DFT results

HSE06 gives Na2BaMg(PO4)2 (P-3) a calculated band gap of 7.09 eV.
r²SCAN gives BaLa2Zn3Sn3 (P63/mmc) a calculated band gap of 0.00 eV.
Measurements on BN (P-6m2) at ambient pressure find an optical gap of 6.04 eV (deep-UV cryogenic micro-photoluminescence of the exciton). PBE0 predicts that BN (P-6m2) (under 6 GPa) has a calculated band gap of 6.31 eV.
rSCAN gives BAlN2 (R3m) a calculated band gap of 3.45 eV.
r2SCAN+rVV10 gives yttrium tin fluoride (YSnF7) (P21) a calculated band gap of 6.03 eV.
HSE06 predicts that LuSI (Pmmn) has a calculated band gap of 3.41 eV.
LDA gives Mg10AlIn3 (Cm) a calculated band gap of 0.00 eV.
r²SCAN predicts that beryllium aluminum fluoride (Be2AlF7) (I4/mmm) has a calculated band gap of 8.64 eV.
PBEsol gives ordered Sc0.5In0.5N (R-3m) a calculated band gap of 0.95 eV.
DD-r2SCANH with spin-orbit coupling predicts that lithium gallium titanium sulfide (LiGaTiS4) (I-4) has a calculated band gap of 2.92 eV.
HSE06 predicts that Cd3AsBr3 (Pm) has a calculated band gap of 1.73 eV.
r²SCAN gives Sr3MgGe2O8 (C2/c) a calculated band gap of 4.62 eV.
PBE predicts that layered LiRhO2 (R-3m) has a calculated band gap of 1.33 eV.
HSE06 predicts that gallium vanadium oxide (GaVO4) (I-4) has a calculated band gap of 5.01 eV.
HSE06@PBE gives ordered Ga0.5Al0.5N (Pm) a calculated band gap of 3.79 eV.
rVV10 gives titanium gallium chloride (TiGaCl6) (R3) a calculated band gap of 0.29 eV.